DFT results

Within HSE12s, YAuZnAl2 (space group I4mm) is found to have a volume of 19.2 Å³ per atom.

Within hybrid DFT (HSE06), Cu2Au2SnPbO4 (space group C2) is found to have a volume of 16.3 Å³ per atom.

Bi2Ge3Te6 (space group R-3m) was studied in r2SCAN+rVV10, where its volume equals 30.2 Å³ per atom. In the lab, Bi2Ge3Te6 (R3m) shows a volume of 28.37 Å³/atom (diffraction).

Within r2SCANh, bismuth niobate (BiNbO4) (space group Cc) is found to have a volume of 13.8 Å³ per atom. When BiNbO4 (P-1) is measured, the volume is 13.55 Å³/atom (diffraction).

Within DFT-PBEsol, Sc5Si4 (space group C2/m) is found to have a volume of 18.3 Å³ per atom.

Within rigid-ion Morse (force field), ZnO (space group F-43m) is found to have a volume of 11.7 Å³ per atom. Experimentally, ZnO (P63mc) has a volume of 11.90 Å³/atom (298 K, diffraction).

Within SevenNet-l3i5 (machine-learned potential), In3AlAs2Sb2 (space group Cmm2) (+1% uniaxial strain along [010]) is found to have a volume of 31.3 Å³ per atom.

Within EAM (force field), Zr2PdNi3Al2 (space group P3m1) is found to have a volume of 16.2 Å³ per atom.